## Mg2SiSe4 [Pnma]
DFT-r2SCAN results
V(300 K): 23.77 Å3/atom
crystal density (300 K): 3.92 g/cm^3
static bulk modulus: 48 GPa

## Ruddlesden–Popper O₇Sr₃Ti₂ [No. 139]
DFT-r2SCAN results
V(300 K): 13.13 Å3/atom
crystal density (300 K): 4.96 g/cm^3
static bulk modulus: 154 GPa
modulus of hydrostatic compression at a temperature of 0 K: 149 GPa
observed: volume 12.92 Å³/atom (diffraction)

## Cd3BeS4 [I-42m]
DFT-r2SCAN results
V(300 K): 22.24 Å3/atom
crystal density (300 K): 4.43 g/cm^3
static bulk modulus: 68 GPa